Simulation summary

Crystal  Space group  Case  Theory  Remark  Result  experiment
Y2CS  R-3m  -  r2SCAN  -  elastic shear modulus 80.5 GPa; Young's modulus of elasticity 194 GPa; Poisson's ratio 0.21; density 4.83 g/cm³; incompressibility K 110 GPa; universal anisotropy 0.10  -
1T-palladium diselenide  P3̄m1  -  LDA  -  calculated bandgap 0.00 eV  PdSe2 (layered pentagonal, Pbca): band gap = 0.49 eV (300 K, photoconductor spectral response)
Al₂CaN₄Si  Pmn2₁  -  r2SCAN  signs depend on the cell's orientation  piezoelectric coefficient d15 3.3 pC/N; piezoelectric coefficient d24 9.1 pC/N; piezoelectric coefficient d31 2.8 pC/N; piezoelectric coefficient d32 1.6 pC/N; piezoelectric coefficient d33 -4.3 pC/N  -
As₂IrMgSe₆  P2₁  -  r²SCAN+rVV10  -  E_form -0.45 eV/atom  -
HKTe  P1  -  SevenNet-0 (machine-learned potential)  doubtful  E_form -0.57 eV/atom  -
melt-quenched amorphous aluminum-hafnium-oxygen (25 at.% Al, 12.5 at.% Hf and 62.5 at.% O)  -  Se substituting for O, mean over sites  HSE06  this method missed its lab check; a learned potential made the glass  unrelaxed charge transition level from E_VBM, +2 → +1 in the +2 geometry 4.86 eV; vertical charge transition level below the CBM, charge +2 to +1 0.91 eV; unrelaxed charge transition level from E_VBM, +1 → +2 in the +1 geometry 0.29 eV; vertical charge transition level below the CBM, charge +1 to +2 5.44 eV; unrelaxed charge transition level from E_VBM, +1 → 0 in the +1 geometry 3.61 eV; vertical charge transition level below the CBM, charge +1 to 0 2.12 eV  -
Bi2MnS4  C2/m  -  r2SCAN  -  cell volume per atom 24.0 Å³ per atom  -
wurtzite aluminium nitride  -  -2.25% biaxial strain in the (11-20) plane  r2SCAN  -  lowest Γ-point phonon frequency excluding acoustic modes (imaginary reported as negative) 249.3 1/cm; isotropic average of the lattice thermal conductivity tensor at room temperature 376.6 W m⁻¹ K⁻¹; in-plane (⊥ c) lattice thermal conductivity at room temperature 386.0 W m⁻¹ K⁻¹; κL along the c axis at room temperature 357.7 W m⁻¹ K⁻¹; isotropic average of the lattice thermal conductivity tensor at room temperature in the absence of isotopic disorder 377.1 W m⁻¹ K⁻¹  unstrained AlN (P63mc): thermal conductivity = 180 W/(m K) (ceramic, sintered), thermal conductivity = 260 W/(m K) (ceramic, >99.8% purity)
BaCoO₈Te₂(100) slab  C2/m  8.4 Å film  PBEsol  -  maximum local spin moment 1.788 μB  -
YbSiO3  Pm-3m  -  r2SCAN  -  reflectivity (450 nm) 15 %; reflectivity (550 nm) 14 %; reflectivity (633 nm) 14 %; reflectivity (650 nm) 14 %  -
KBaYSi2O7  P21/c  K vacancy, in the growth that favours it most  r²SCAN with HSE06 band edges  further charges may be stable  E_f(q = 0, EF = E_VBM) 1.66 eV; E_f(q = -1, EF = E_VBM) 3.05 eV  -
BiSc₂  I4/mmm  -  r2SCAN  -  mean interband ε″ (800–2500 nm) 16  -
CaGaPtY  Amm2  -  r2SCAN  -  Ga 4p orbital occupancy per atom 2.7; occupied Ga 4p band centre relative to EF -2.06 eV  -
Li2MgUS4  P2/m  -  r2SCAN  -  cell volume per atom 19.4 Å³ per atom  -
niobium hemicarbide  P3̄m1  -  r2SCAN  -  Drude plasma frequency 3.10 eV; root-mean-square Fermi velocity 4.51 ×10⁵ m/s; resistivity–mean free path product (ρλ) 25.4 ×10⁻¹⁶ Ω m²; smallest principal plasma frequency 3.01 eV; largest intraband plasma frequency 3.28 eV; resistivity–mean free path product along the best axis 23.1 ×10⁻¹⁶ Ω m²  -
CaCu₆Ga₃O₂₁Sr₆Y₂  Cc  -  r2SCAN  -  magnetization M 0.00 μ_B/atom  -
CaF₆Tc  R3̄  -  r2SCAN  -  E above hull 0.0 meV atom⁻¹; cohesive energy of the solid 4.86 eV/atom; density 3.27 g/cm³  -
Ti2AgSn  P4/mmm  -  r2SCAN  -  compression modulus 113 GPa  -
AuIn₃Na₃O₈  C2/m  -  r2SCAN  -  hole effective mass at 4° from the a axis 2.1 mₑ; hole effective mass along [010] 6.6 mₑ; hole effective mass at 4° from the normal to the ab plane 35 mₑ  -
RbBiCl4  C2/c  -  r²SCAN shifted to the HSE06 gap with spin–orbit coupling  -  long-wavelength refractive index 1.87; optical dielectric constant 3.51; refractive index at 589 nm 1.95; birefringence Δn at long wavelengths 0.071; birefringence value (Δn) at λ = 589 nm 0.074; Abbe value 14  -
As₂STe₂  -  2D form, two layers, parallel, Te over Te  HSE06+D3  -  lattice constant a 3.865 angstrom; mean nearest-neighbour distance 2.734 angstrom; z_max − z_min of the atomic positions 16.75 angstrom; interlayer separation d (center to center) 10.40 angstrom  -
N₃Sc₂Ti  P3̄m1  on the lattice of Sc2HfN3  PBEsol  -  300 K lattice-scattering resistivity in the basal plane 29.00 micro-ohm cm; ρc (phonon-limited, 300 K) 55.89 micro-ohm cm; e-ph coupling constant 0.474; average distance an electron travels between collisions at room temperature 4.809 nm  -
Ti₃W  Fm3̄m  dilute Si dopant  r2SCAN  it replaces W; with a chemical potential of -0.11 eV for the replaced atom  solution energy relative to the elemental solute -2.13 eV  -
La6SiSb2S3  C2/m  -  r²SCAN+rVV10  -  imaginary dielectric function ε2 (interband only) at 3 eV 7.9; imaginary dielectric function ε2 (interband only) at 5 eV 7.0  -